First-principles data

r2SCAN gives thenardite-type Cd₂SiO₄ a volume of 12.5 Å³ per atom.

HSE06 predicts that BaNH (I4mm) has a theoretical band gap of 2.69 eV.

r2SCAN, of the electrons alone, at long wavelengths predicts that ZnTe (F-43m) has a birefringence of 0.000 and a refractive index of 2.798. In experiments on ZnTe (F-43m), the refractive index is 2.99 (cubic, at 633 nm).

PBE predicts that fluorite CdF₂ (Fm3̄m, cubic) (+0.75% isotropic strain within the (001) plane) has a theoretical band gap of 2.82 eV. When unstrained CdF2 (Fm-3m) is measured, the band gap is 7.8 eV (an indirect gap, at an unstated temperature).

r2SCAN predicts that BeMoO4 (I-4) has a formation energy of -2.36 eV per atom.

r2SCAN predicts that LaBiFe₂O₆ (Cm, monoclinic) has a largest atomic moment of 3.74 μB, a magnetisation of 0.00 T and a lead of parallel spins over the best other order of -318 meV per magnetic atom.

r2SCAN gives ScGeS (P4/nmm, tetragonal) a density of 4.56 g/cm³, an energy above competing phases of 138 meV/atom, a cohesive energy of 4.94 eV/atom and a states at Fermi level of 0.32 per eV per atom.

HSE06 predicts that ZnSn(BO₃)₂ (R3̄, rhombohedral) has a theoretical band gap of 5.17 eV.

SevenNet-0 (machine-learned potential) gives anti-NiAs-type NbN (remark: without LO-TO splitting) a highest zone-center phonon frequency of 499 cm⁻¹.

r2SCAN predicts that Na₂Tl₃GaO₄ (P1, triclinic) has a density of 6.85 g/cm³ and a cohesive energy of 3.53 eV/atom.

r2SCAN+rVV10 gives RbGeCl₃ (Pm3̄m, cubic) a volume of 27.9 Å³ per atom. In the lab, RbGeCl3 (P21/m) shows a volume of 30.86 Å³/atom (diffraction).

GFN1-xTB (tight binding) gives fcc Ir (at 2.5 GPa) a volume of 15.0 Å³ per atom. As measured, Ir (Fm-3m) at ambient pressure has a volume of 14.15 Å³/atom (diffraction).

PBEsol predicts that Al₄P₃As (P4̄m2, tetragonal) has a long-wavelength refractive index (mean over directions) of 2.939.

PBEsol gives LaHg₂ (P6/mmm, hexagonal) a lowest optical phonon at the zone centre (negative if imaginary) of 46.99 cm⁻¹.

LDA gives H₂CdO₂ (P3̄m1, trigonal) (-1.6% isotropic strain within the (0001) plane) a volume of 9.0 Å³ per atom. As measured, unstrained H2CdO2 (Cm) has a volume of 9.85 Å³/atom (diffraction).

HSE06@PBE gives zinc-blende AlP (F4̄3m, cubic) (uniaxial ε_[001] = +2%, ε_⊥ = 0) a theoretical band gap of 2.28 eV. As measured, unstrained AlP (F-43m) has a band gap of 2.45 eV (300 K).

PBEsol predicts that B2 CoFe(110) (9.9 Å thick) has a work function of 5.01 eV.

revTPSS gives antifluorite Rb₂Se (-2.25% biaxial strain parallel to (001), zero out-of-plane strain) an energy relative to the unstrained cell of 4.932 meV/atom and a mean in-plane stress, positive in tension of -0.820 GPa.

PBE+D3(BJ) predicts that a 2D sheet of BiSbSe₃ (R3m, rhombohedral) (2 monolayers) has a cleavage energy of 0.42 J/m².

r2SCAN gives BiNbO₄ (C2, monoclinic) a depth of the polar well of 293.0 meV per atom and a barrier to reversing the polarisation of 293.0 meV per atom.

r2SCAN+rVV10 predicts that Fr₂CeI₄Br₂ (I4/mmm, tetragonal) has a volume of 43.8 Å³ per atom.

PBEsol+D3 gives Hg2TeS (P-4m2) an energy of mixing from HgTe and HgS in the F-43m structure of 29.81 meV/atom.

PET-OMat-S+D3(BJ) (machine-learned potential) predicts that a sheet of In3GaSe3S (Pm) (2 layers) has a cleavage energy of 0.32 J/m².

HSE06 gives KLiS₂O₇ (P2, monoclinic) a net magnetic moment of 0.00 μB per atom.